Calculated properties

Crystal, Symmetry, Case, Method, Result, expt.
NaSrP, No. 62, -, "PET-MAD, harmonic (on a structure that the potential relaxed and DFT didn't)", "upper-to-lower edge frequency ratio of the lowest phonon band gap (machine-learning potential, 1 if no gap) 1; zero-point vibrational energy (ZPVE) from a machine-learning interatomic potential 29.6 meV/atom; vibrational entropy at 298 K by a learned potential 102.6 J/(mol K); MLIP harmonic C_V(298 K) 70.8 J/(mol K)", -
Na4ICl3, Pm-3m, -, DFT (PBEsol), average linear CTE at 300 K 50.49 ppm/K; mode-averaged Grüneisen parameter at T = 300 K 2.103; heat capacity at constant pressure (300 K) 212.08 J/(mol K); entropy at 298.15 K 339.76 J/(mol K), -
TiNb2B6, R-3m, -, DFT (PBEsol), average linear CTE at 300 K 5.018 ppm/K; mode-averaged Grüneisen parameter at T = 300 K 1.491; heat capacity at constant pressure (300 K) 142.02 J/(mol K); entropy at 298.15 K 101.43 J/(mol K), -
C11b Zr2Cu, -, -, "a learned potential, harmonic, at constant volume, on a structure that the potential relaxed and DFT didn't", MLIP harmonic C_V(298 K) 71.7 J/(mol K), -
AlInP2, No. 115, -, DFT (PBEsol), average linear CTE at 300 K 3.658 ppm/K; mode-averaged Grüneisen parameter at T = 300 K 0.531; heat capacity at constant pressure (300 K) 86.84 J/(mol K); entropy at 298.15 K 106.76 J/(mol K), -
Sc2InAl, No. 225, -, "a learned potential, quasi-harmonic to first order, at constant pressure, on a structure that the potential relaxed and DFT didn't", constant-pressure heat capacity at 300 K from a machine-learning potential 95.6 J/(mol K), -
MgCu2-type lanthanum dialuminide (LaAl2), -, -, DFT (PBEsol), lowest optical phonon frequency at Γ (imaginary shown as negative) 105.6 cm⁻¹; average linear CTE at 300 K 11.50 ppm/K; mode-averaged Grüneisen parameter at T = 300 K 1.365; heat capacity at constant pressure (300 K) 72.18 J/(mol K); entropy at 298.15 K 97.08 J/(mol K), "heat capacity 73.71 J/(mol K) (298 K), standard entropy 23.6 cal/(mol K) (298 K)"
hcp lithium (Li), -, -, DFT (PBEsol), average linear CTE at 300 K 36.79 ppm/K; mode-averaged Grüneisen parameter at T = 300 K 0.803; heat capacity at constant pressure (300 K) 23.51 J/(mol K); entropy at 298.15 K 26.87 J/(mol K), "Li (Im-3m): linear thermal expansion coefficient 46 10⁻⁶/K (293 K, recommended value), Grüneisen parameter 0.81; Li (Na type (bcc), Im-3m): standard entropy 29.1 J/(mol K) (298 K); Li (bcc, Im-3m): heat capacity 24.8 J/(mol K) (298 K)"
rock-salt tin selenide (SnSe), No. 225, -, DFT (PBEsol), average linear CTE at 300 K 19.69 ppm/K; mode-averaged Grüneisen parameter at T = 300 K 2.158; heat capacity at constant pressure (300 K) 50.86 J/(mol K); entropy at 298.15 K 93.48 J/(mol K), "SnSe (Pnma): heat capacity 50.6 J/(mol K) (298.15 K), standard entropy 92 J/(mol K)"
CsTa2O5H, No. 109, -, "a learned potential, harmonic, on a structure that the potential relaxed and DFT didn't", "upper-to-lower edge frequency ratio of the lowest phonon band gap (machine-learning potential, 1 if no gap) 1.1; zero-point vibrational energy (ZPVE) from a machine-learning interatomic potential 76.8 meV/atom; vibrational entropy at 298 K by a learned potential 209.7 J/(mol K)", -
HfMnRh2, No. 225, -, "r²SCAN, harmonic, at constant volume", r²SCAN-calculated harmonic lattice heat capacity C_v at 298 K 94.8 J/(mol K), -
Pd3TlH, No. 221, -, "PBEsol, quasi-harmonic to first order, at constant pressure, with the electrons' part, if any", heat capacity at constant pressure at 300 K by PBEsol 119.0 J/(mol K), -
Li3CoF5, No. 2, -, "harmonic phonons (r²SCAN+U, with PBEsol+U's Born charges)", "high-to-low edge ratio of the lowest vibrational band gap in r2SCAN with a Hubbard U correction (1 if no gap exists) 1; zero-point energy (r2SCAN+U) 55.5 meV/atom; S_vib (298 K, r2SCAN+U) 188.1 J/(mol K); vibrational heat capacity C_v at 298 K from r2SCAN+U harmonic phonons 186.3 J/(mol K)", -
2H-aluminum phosphide (AlP), -, -, PET-OMAD-S (machine-learned potential), lowest optical phonon frequency at Γ (imaginary shown as negative) 91.82 cm⁻¹; average linear CTE at 300 K 2.068 ppm/K; basal-plane linear expansion coefficient α_⊥ at 300 K 3.611 ppm/K; linear thermal expansion coefficient parallel to the c axis at 300 K -1.018 ppm/K; mode-averaged Grüneisen parameter at T = 300 K 0.304; heat capacity at constant pressure (300 K) 41.54 J/(mol K), "AlP (F-43m): linear thermal expansion coefficient 4.5 10⁻⁶/K (300 K); AlP (zinc blende, F-43m): linear thermal expansion coefficient 4.5 10⁻⁶/K; AlP (zincblende, F-43m): heat capacity 42.2 J/(mol K)"
LiFeP, P4/nmm, "double counting: fixed, kelvin: 600", "PBEsol+DMFT at 600 K with a fixed double counting, paramagnetic", "DMFT-calculated electronic gap of the paramagnet 0.0 eV; DMFT mass renormalization 1.7; linear specific-heat coefficient γ (DMFT, per f.u.) 7.2 mJ/(mol K²); largest screened local moment along one axis from paramagnetic DMFT 0.5 μ_B; max. local √⟨m_z²⟩ (DMFT) 1.84 μ_B", "LiFeP (P4/nmm): Sommerfeld coefficient 16.08 mJ/(mol K²) (at low temperatures, from the heat capacity above Tc, on a polycrystal)"
Li3TbBi2, No. 164, -, "PBEsol, quasi-harmonic to first order, at constant pressure, with the electrons' part, if any", heat capacity at constant pressure at 300 K by PBEsol 141.6 J/(mol K), -
CaPd2P2, No. 139, -, PBEsol with the coupling to phonons, γ 5.95 mJ/(mol K²), "Sommerfeld coefficient 6.2 mJ/(mol K²) (by low-temperature heat capacity, on a single crystal)"
SnP3, R-3m, -, "r²SCAN, quasi-harmonic to first order, at constant pressure, with the electrons' part, if any", r2SCAN isobaric heat capacity at 300 K 90.0 J/(mol K), -
calcite LuBO3, R-3c, -, "PBEsol, quasi-harmonic to first order, at constant pressure", heat capacity at constant pressure at 300 K by PBEsol 83.0 J/(mol K), -
BaSn5, P6/mmm, -, "r²SCAN, harmonic, at constant volume", r²SCAN-calculated harmonic lattice heat capacity C_v at 298 K 147.6 J/(mol K), -
Li4Fe2Zr2O9, No. 65, -, "a learned potential, harmonic, at constant volume, on a structure that the potential relaxed and DFT didn't", MLIP harmonic C_V(298 K) 321 J/(mol K), -
hexagonal lithium phosphide (Li3P), No. 194, -, DFT (PBEsol), entropy at 298.15 K 80.28 J/(mol K), -
CsAc2CuSe3S, No. 63, element: Cu, "PBEsol, harmonic", "ω_upper/ω_lower for the first phonon band gap (PBEsol, 1 if none) 1.09; PBEsol zero-point energy 20.9 meV/atom; PBEsol vibrational entropy S_vib at 298 K 353.6 J/(mol K); Cu-projected mean phonon frequency from PBEsol 93 cm⁻¹; mean force constant of Cu (PBEsol) 39 N/m; one-dimensional root mean square displacement of copper atoms at 0 K (PBEsol) 0.0591 Å", -
zinc telluride (ZnTe), -, pressure: 2 GPa, DFT (PBEsol), average linear CTE at 300 K 5.988 ppm/K; mode-averaged Grüneisen parameter at T = 300 K 0.726; heat capacity at constant pressure (300 K) 48.04 J/(mol K); entropy at 298.15 K 80.60 J/(mol K), "ZnTe (F-43m) at ambient pressure: linear thermal expansion coefficient 8.2 10⁻⁶/K (300 K); ZnTe (zincblende, F-43m) at ambient pressure: Grüneisen parameter 0.07 (low-temperature limit, from thermal expansion), heat capacity 49.7 J/(mol K) (298 K), standard entropy 77.8 J/(mol K) (298 K)"